When unstrained NbN (phase not stated) is measured, the resistivity is 60 μΩ cm (300 K, nitrided powder).
Task: estimate the DFT-PBEsol result for delta′-NbN (space group P6_3/mmc) (+2% biaxial strain in the (0001) plane).
Answer: electron-phonon resistivity at 300 K 15.6 μΩ cm

Q: What does DFT (r2SCAN) give for GdYPt2In (space group P4_2/mnm)?
A: The magnetic moment is 1.45 μB per atom.

Q: What does hybrid DFT (HSE06) give for ZnWN2 (space group P6_3/mmc)?
A: The volume is 9.8 Å^3/atom.

Task: estimate the Boltzmann equation in PET-MAD, on a structure that the potential relaxed and DFT didn't result for TlCa6Cl13 (space group R-3) (temperature: 300).
Answer: off-diagonal share of the lattice thermal conductivity at room temperature in an MLIP-based BTE calculation 43 %, proportion of heat-carrying phonon scattering due to 4-phonon interactions at room temperature (Peierls-Boltzmann equation, machine-learning force field) 15 % and cutoff MFP giving half of the total lattice thermal conductivity at room temperature by the BTE with a machine-learned force field 5.7 nm

Experimentally, Ni2MnSn (Fm-3m) has a volume of 13.91 Å³/atom (diffraction).
Q: What does r2SCAN+rVV10 give for Heusler Ni2MnSn (space group Fm-3m)?
A: The volume is 13.5 Å^3/atom.

As measured, CdTiO3 (Pnma) has a band gap of 2.8 eV (powder, diffuse reflectance).
Q: What does hybrid DFT (HSE06) give for orthorhombic CdTiO3 (space group Pnma)?
A: The calculated bandgap energy is 3.73 eV.

Task: estimate the DFT (LDA) result for In2AsSb (space group P-4m2).
Answer: formation energy -0.14 eV/atom

Measurements on KB6 (Pm-3m) find a density of 2.29 g/cm³ (CaB6 type, cubic, liquid displacement).
Task: estimate the DFT (r2SCAN) result for KB6 (space group Pm-3m).
Answer: mass per unit volume 2.31 g cm⁻³, energy relative to competing phases -8 meV per atom, E_coh 5.51 eV/atom and density of states at the Fermi level 0.17 per eV per atom

Q: What does DFT (r2SCAN) give for VMn2Sb3 (space group P6_322)?
A: The mass per unit volume is 6.75 g cm⁻³, the energy relative to competing phases is 8 meV per atom, the E_coh is 3.37 eV/atom and the density of states at the Fermi level is 0.40 per eV per atom.

Task: estimate the DFT (r2SCAN) result for MgHgPO4 (space group P-1).
Answer: magnetic moment 0.00 μB per atom

Task: estimate the r2SCAN+U result for CuFeF5 (space group C2/m).
Answer: formation energy -2.27 eV/atom

Task: estimate the DFT (r2SCAN) result for KCuSeF (space group P4/nmm).
Answer: volume 21.6 Å^3/atom

Q: What does DFT-PBE give for In2GaAlS6 (space group R3)?
A: The electron band mass is 0.09 m_e.

Task: estimate the DFT-PBEsol result for YAg2Sn (space group Fm-3m) (remark: without LO-TO splitting).
Answer: ω_max(Γ) 156 cm-1

Q: What does DFT-PBEsol give for TiNiSi4 (space group R-3m)?
A: The cell parameter a is 3.642 angstrom, the cell parameter along the c axis is 22.65 angstrom, the mass per unit volume is 4.191 g cm⁻³, the avg. NN distance rNN is 2.354 angstrom and the min. internuclear distance is 2.285 angstrom.

Task: estimate the DFT (r2SCAN) result for the (001) surface of MgAu9 (space group P2/m).
Answer: surface energy 0.84 J/m2